Calculated properties

Task: estimate the HSE06 result for orthorhombic RbAuS in Cmcm.
Answer: theoretical min. direct gap 3.10 eV, density 5.48 g/cm^3 and E_hull (compound itself excluded from the hull) -28 meV per atom

Q: What does HSE06 give for TlSc2AsS2 in P-3m1?
A: The theoretical min. direct gap is 2.00 eV.

Q: What does HSE06 give for rhombohedral Ca3TeO6 (calcium orthotellurate) in R-3?
A: The theoretical min. direct gap is 5.26 eV.

Q: What does r2SCANh give for orthorhombic Bi3CuO4Br2 in Amm2?
A: The theoretical min. direct gap is 0.76 eV and the density is 7.91 g/cm^3.

Q: What does HSE06 give for Cs4Pb3F10 in Pc?
A: The theoretical min. direct gap is 4.98 eV and the theoretical band gap in the presence of spin-orbit coupling is 4.02 eV.

Experiment gives SnP2S6 (R3) a band gap of 2.3 eV (layered rhombohedral R3, single crystal, UV-Vis-NIR transmission).
Q: What does HSE06 give for rhombohedral SnP2S6 in R3?
A: The theoretical min. direct gap is 2.37 eV and the theoretical band gap in the presence of spin-orbit coupling is 2.16 eV.

Task: estimate the HSE06 result for MgZn2As2 in P-3m1.
Answer: theoretical min. direct gap 1.48 eV and density 5.26 g/cm^3

Q: What does HSE06 give for monoclinic RbLi3SiO4 in P2?
A: The theoretical min. direct gap is 6.36 eV.

As measured, CdAl2Se4 (I-4) has a band gap of 2.95 eV (single crystal, 295 K, transmittance and reflectance).
Task: estimate the HSE06 result for spinel cadmium aluminum selenide.
Answer: theoretical min. direct gap 2.52 eV

Task: estimate the HSE06 result for monoclinic SiHF3 (trifluorosilane) in P21/c.
Answer: theoretical min. direct gap 10.08 eV

Task: estimate the HSE06 result for tetragonal CsAuCl3 in P42/n.
Answer: theoretical min. direct gap 2.41 eV

Q: What does HSE06+D3 give for trigonal Mg5ZnBi3Sb in P3m1?
A: The theoretical min. direct gap is 0.78 eV and the density is 6.21 g/cm^3.

Q: What does HSE06 give for monoclinic K4AuTlSn3 in Cc?
A: The theoretical min. direct gap is 0.85 eV.

Q: What does HSE06 give for WMn2P12 in C2/c?
A: The theoretical min. direct gap is 0.98 eV and the theoretical band gap in the presence of spin-orbit coupling is 0.52 eV.

Q: What does PBEsol give for tetragonal Cs4UO5 in I4?
A: The theoretical min. direct gap is 2.10 eV.

Task: estimate the HSE06 result for monoclinic NaLi2Br3 in Cc.
Answer: theoretical min. direct gap 5.52 eV

Q: What does r2SCANh give for tetragonal Li4Cu2Se3 in I-4m2?
A: The theoretical min. direct gap is 2.30 eV, the density is 4.32 g/cm^3 and the E_hull (compound itself excluded from the hull) is 14 meV per atom.

Q: What does HSE06 give for monoclinic NaZnBO3 in C2/c?
A: The theoretical min. direct gap is 4.83 eV and the density is 4.01 g/cm^3.

Task: estimate the HSE06 result for Ca(OH)F in P213.
Answer: theoretical min. direct gap 7.40 eV

Q: What does HSE06 give for K2NiF4-type rubidium tetrafluorozincate?
A: The theoretical min. direct gap is 8.05 eV.

Q: What does r2SCAN give for monoclinic Rb2TaO3(OH) in Cm?
A: The theoretical min. direct gap is 3.53 eV.

Task: estimate the HSE06 result for antiperovskite Ca3PN in Pnma.
Answer: theoretical min. direct gap 2.10 eV, density 2.63 g/cm^3 and E_hull (compound itself excluded from the hull) -89 meV per atom

Task: estimate the r2SCAN+U result for rhombohedral Rb2Mn4O3F9 in R3.
Answer: theoretical min. direct gap 1.46 eV

When HgCl2 (Pnma) is measured, the band gap is 4.4 eV.
Task: estimate the HSE06 result for orthorhombic HgCl2 (mercuric chloride) in Cmc21.
Answer: theoretical min. direct gap 4.18 eV

Q: What does HSE06 give for trigonal K2CeBr6 in P-31m?
A: The theoretical min. direct gap is 2.62 eV.

Task: estimate the r2SCAN result for LiMgF3 in Pna21.
Answer: theoretical min. direct gap 8.55 eV

Task: estimate the HSE06 result for RbInTe2 in I4/mcm.
Answer: theoretical min. direct gap 2.19 eV

Task: estimate the r2SCAN+U result for LiV4O8 in I-4m2.
Answer: theoretical min. direct gap 0.69 eV

Task: estimate the HSE06 result for tetragonal SrHI (strontium hydride iodide) in P4/nmm.
Answer: theoretical min. direct gap 4.46 eV

Task: estimate the r2SCAN+U result for tetragonal CsCrF4 in P4/mmm.
Answer: theoretical min. direct gap 3.06 eV

Task: estimate the r2SCAN+rVV10 result for monoclinic Cs2CoO2 in C2/m.
Answer: theoretical min. direct gap 1.02 eV

Task: estimate the HSE06 result for tetragonal SrSnF4 in P4/nmm.
Answer: theoretical min. direct gap 4.54 eV